{"compound": "Ba4Te3Br2", "space_group": "C2/m, no. 12", "method": "r²SCAN+rVV10 shifted to the HSE06 gap", "static index of refraction (electronic only)": 2.06, "ion-clamped dielectric constant": 4.26, "refractive index at 589 nm": 2.19, "static electronic birefringence": 0.083, "refractive-index anisotropy at 589 nm": 0.116, "Vd": 10}
{"compound": "hafnium nickel phosphide HfNi7P2", "space_group": "I4/mmm, no. 139", "method": "r2SCAN", "reflectance at 450 nm [%]": 50, "reflectance at 550 nm [%]": 56, "reflectance at 633 nm [%]": 58, "reflectance at 650 nm [%]": 58}
{"compound": "IrSnSe4", "space_group": "C2/m", "method": "HSE06+D3(BJ)", "density of states N(E) averaged over approximately EF ± 0.2 eV [states/eV per atom]": 0.393}
{"compound": "aluminum zirconium nitride AlZr4N3", "space_group": "P6_3/mmc, no. 194", "method": "r2SCAN", "Re εr at 633 nm wavelength": -5.3, "ε2 at 633 nm": 28}
{"compound": "wurtzite AlN", "space_group": "P63mc", "system": "C on N's site next to a vacancy of Al", "method": "PBE0", "remark": "C_N–v_Al can rearrange into a lower defect; v_Al can rearrange into a lower defect", "association energy (> 0 is attractive) for C_N (q = -1) + V_Al (q = -1) → (C_N–V_Al) (q = -2) [eV]": 0.64, "association energy (> 0 is attractive) for C_N (q = -1) + V_Al (q = -2) → (C_N–V_Al) (q = -3) [eV]": -0.13}
{"compound": "cesium copper fluoride CsCuF6", "space_group": "R-3m, no. 166", "method": "r2SCAN", "Cu quadrupolar coupling magnitude [MHz]": 1.23, "highest nuclear quadrupole resonance frequency of copper [MHz]": 0.614, "electric field gradient Vzz at F [×10²¹ V/m²]": 32.0, "(Vxx − Vyy)/Vzz at the F site": 0.04}
{"compound": "chromium vanadium tungsten nitride CrV2WN4", "space_group": "P-6m2, no. 187", "system": "under uniaxial strain of +3% in the [0001] direction", "method": "optB88-vdW", "density of states N(E) averaged over approximately EF ± 0.2 eV [states/eV per atom]": 0.587}
{"compound": "copper tin sulfide Cu4Sn2S5", "space_group": "R-3m, no. 166", "method": "r2SCAN", "shortest Cu–S distance [Å]": 2.24, "shortest Sn–S distance [Å]": 2.85}
{"compound": "BaCa3(CO3)4", "space_group": "R32, no. 155", "method": "r2SCAN", "energy separation between the two highest valence bands [eV]": 0.24}
{"compound": "strontium lead selenide SrPb3Se4", "space_group": "Cmmm, no. 65", "system": "constrained to the SrPb3S4 lattice", "method": "r2SCAN", "remark": "doubtful", "static dielectric constant": 45}
{"compound": "BaAsF5", "space_group": "Pbcm, no. 57", "method": "r2SCAN", "Raman shift Δν̃ of the most intense peak [cm-1]": 571, "area percentage of the strongest Raman peak": 24, "Raman scattering efficiency of the most intense mode [×10⁻⁹ per cm per sr]": 37, "total Raman scattering efficiency [×10⁻⁹ per cm per sr]": 150, "mean ε∞": 2.39}
{"compound": "C14H15ClO2", "space_group": "P2_1, no. 4", "method": "r²SCAN+rVV10 shifted to the HSE06 gap", "static index of refraction (electronic only)": 1.71, "ion-clamped dielectric constant": 2.91, "refractive index at 589 nm": 1.73, "static electronic birefringence": 0.192, "refractive-index anisotropy at 589 nm": 0.213, "Vd": 34}
{"compound": "Rb4NpPu3Te8", "space_group": "R-3m", "method": "r²SCAN+rVV10", "local magnetic moment on Np [Bohr magnetons]": 3.83, "local magnetic moment on Pu [Bohr magnetons]": 5.00}
{"compound": "C16H12I2", "space_group": "R-3m, no. 166", "experimental value": "volume = 11.92 Å³/atom (294 K, diffraction)", "method": "r²SCAN+rVV10", "average volume per atom [Å^3/atom]": 11}
{"compound": "SnZnTe2", "space_group": "R3m", "method": "rev-vdW-DF2", "lowest q = 0 optical phonon frequency ν_opt (minus sign if imaginary) [cm-1]": 30.90}
{"compound": "nickel indium telluride Ni2InTe", "space_group": "Pbcm, no. 57", "method": "r2SCAN", "N_3d(EF) of Ni in states/(eV·Ni atom)": 0.70, "N_5s(EF) of In in states/(eV·In atom)": 0.071, "N_5p(EF) of In in states/(eV·In atom)": 0.29, "N_5s(EF) of Te in states/(eV·Te atom)": 0.056, "N_5p(EF) of Te in states/(eV·Te atom)": 0.49}
{"compound": "rubidium silver plutonium sulfide RbAgPu2S4", "space_group": "Cmcm, no. 63", "method": "r²SCAN+rVV10", "net magnetization [μ_B/atom]": 1.2}
{"compound": "barium magnesium fluoride BaMgF4", "space_group": "Cmc2_1, no. 36", "method": "r²SCAN, harmonic", "minimum optical phonon frequency at q = 0 (r2SCAN, imaginary given as negative) [cm-1]": 55, "highest zone-centre mode frequency from r²SCAN, neglecting LO–TO splitting [cm-1]": 515, "r2SCAN frequency of the softest cell-doubling mode (imaginary shown as negative) [cm-1]": 31, "r2SCAN imaginary soft-mode frequency (most negative value, 0 if none) [cm-1]": 0, "phonon cutoff frequency from r2SCAN [cm-1]": 569, "mean vibrational frequency from the r²SCAN functional [cm-1]": 252}
{"compound": "cesium thallium aluminum arsenide Cs2TlAlAs2", "space_group": "Ibam, no. 72", "method": "r²SCAN+rVV10", "average net Bader charge per Cs atom [e]": 0.70, "average net Bader charge per Tl atom [e]": 0.23, "average net Bader charge per Al atom [e]": 1.90, "average net Bader charge per As atom [e]": -1.77}
{"compound": "gadolinium ytterbium vanadium oxide GdYbV2O8", "space_group": "I-4m2, no. 119", "method": "r2SCAN", "number of 5d electrons per gadolinium atom in filled states": 1.1, "centre of gravity of the occupied Gd 5d states with respect to the top of the valence band [eV]": -2.61, "number of 4f electrons per gadolinium atom in filled states": 7.1, "centre of gravity of the occupied Gd 4f states with respect to the top of the valence band [eV]": -1.78, "number of 5d electrons per ytterbium atom in filled states": 1.1, "centre of gravity of the occupied Yb 5d states with respect to the top of the valence band [eV]": -2.71}
{"compound": "β-La2WO6", "system": "zirconium dopant on a lanthanum site, at (0.07, 0.08, 0.92), Wyckoff 4a", "method": "r²SCAN with HSE06 band edges", "remark": "further charges may be stable", "zero-phonon line for electron capture in charge state +2 [eV]": 3.69, "lattice relaxation energy for electron capture by the +2 charge state [eV]": 1.40, "average phonon energy for electron capture in charge state +2 [meV]": 50, "Huang–Rhys factor (lower bound) for electron capture in the +2 charge state": 27.9, "classical barrier for nonradiative electron capture in the +2 charge state [eV]": 0.94, "peak emission energy Eem for electron capture at charge +2 (if radiative) [eV]": 2.30}
{"compound": "Y6P5Br", "space_group": "C2/m, no. 12", "method": "r2SCAN", "Im ε_inter at ħω = 3 eV": 8.0, "Im ε_inter at ħω = 5 eV": 8.4}
{"compound": "strontium gallium oxide Sr3Ga4O9", "space_group": "P-1, no. 2", "system": "hole carriers", "method": "HSE06 + SOC", "remark": "The holes are so heavy that they may hop rather than move in bands, which the calculation assumes", "thermopower at 300 K for a doping level of 1e+18 cm⁻³ [μV/K]": 726, "thermopower at 300 K for a doping level of 1e+19 cm⁻³ [μV/K]": 528, "thermopower at 300 K for a doping level of 1e+20 cm⁻³ [μV/K]": 328, "thermopower at 300 K for a doping level of 1e+21 cm⁻³ [μV/K]": 120}
{"compound": "silver molybdenum chloride Ag2MoCl6", "space_group": "P-1, no. 2", "method": "r²SCAN+U+rVV10", "site-averaged Mo spin moment (incl. induced contributions) [Bohr magnetons]": 2}